DFT results

Formula & Symmetry & Case & Functional & Remark & Static permittivity & lab value \\
\hline
orthorhombic calcium tin oxide (Ca$_{3}$Sn$_{2}$O$_{7}$) & Cmc2$_{1}$, #36 & - & r²SCANh & - & 13.1 & - \\
tetragonal Zn$_{4}$P$_{2}$IBr & I$\bar{4}$, #82 & - & r²SCAN & - & 15.3 & - \\
trigonal Sr$_{5}$Bi$_{2}$Te$_{2}$S$_{6}$ & P$\bar{3}$m1, #164 & - & r²SCAN and r²SCAN+rVV10 & - & 22.3 & - \\
orthorhombic strontium scandium gallium oxide (Sr$_{2}$ScGaO$_{5}$) & Ima2, #46 & - & r²SCAN & - & 15.7 & - \\
tetragonal FrNa$_{2}$AsS$_{4}$ & I$\bar{4}$2m, #121 & (100) plane strained biaxially by +2.25%, remaining dimensions unchanged & r²SCAN & - & 7.1 & - \\
NaCl-type CsF & - & - & r²SCAN & - & 8.4 & static permittivity = 8.08 (293 K) \\
Sr3Co(CN)3 & P63/m & - & r²SCAN & - & 11.9 & - \\
Rb5LiSOTe & P4mm & - & PBEsol & - & 8.7 & - \\
SrAgO2 & C2/m & +2.4% uniaxial strain along [001] & PBEsol & doubtful & 19.1 & - \\
tetragonal silver bromide (AgBr) & P4$_{2}$/mnm, #136 & - & BLYP & doubtful & 7.8 & AgBr (face centered cubic, Fm-3m): static permittivity = 13.1 \\
rhombohedral magnesium tin bromide (MgSnBr$_{6}$) & R$\bar{3}$, #148 & -1.5% biaxial strain parallel to (0001) & r²SCAN+D3(BJ) & - & 10.5 & - \\
orthorhombic Cs$_{2}$SICl$_{3}$Br$_{2}$ & Fmm2, #42 & - & r²SCAN & - & 9.3 & - \\
half-Heusler HfRhAs & F$\bar{4}$3m, #216 & - & r²SCAN & - & 21.0 & - \\
beta-NaFeO2-type LiGaSe$_{2}$ & - & - & r²SCAN & - & 8.0 & - \\
hexagonal Ga$_{2}$P$_{3}$O$_{9}$F$_{3}$ & P6$_{3}$/m, #176 & - & r²SCAN & - & 5.5 & - \\
tetragonal Cd$_{4}$S$_{2}$SeTe & I$\bar{4}$2m, #121 & - & r²SCAN & doubtful & 10.0 & - \\
monoclinic gallium aluminum telluride (GaAl$_{2}$Te$_{3}$) & C2/m, #12 & - & r²SCAN and r²SCAN+rVV10 & - & 9.2 & - \\
orthorhombic copper indium zirconium selenide (CuInZrSe$_{3}$) & Cmcm, #63 & - & r²SCAN & - & 62.4 & - \\
trigonal sodium indium titanium fluoride (NaInTiF$_{6}$) & P312, #149 & - & PBEsol & - & 12.4 & - \\
cubic sodium lithium selenide (NaLiSe) & F$\bar{4}$3m, #216 & - & PBEsol & - & 8.2 & - \\
orthorhombic yttrium zinc indium selenide (YZnInSe$_{3}$) & Cmcm, #63 & - & r²SCAN and r²SCAN+rVV10 & - & 35.1 & - \\
cubic cobalt zirconium chloride (CoZr$_{6}$Cl$_{15}$) & Im$\bar{3}$m, #229 & - & r²SCAN & - & 9.8 & - \\
Be(H2PO2)2 & P41212 & - & r²SCAN and r²SCAN+rVV10 & - & 4.1 & - \\